First-principles data

α-CuGaO2, against: water; DD-RSH-CAM; computed DD-RSH-CAM band gap: 3.23 eV; vs lab value: band gap 2.55 eV (powder, optical absorption)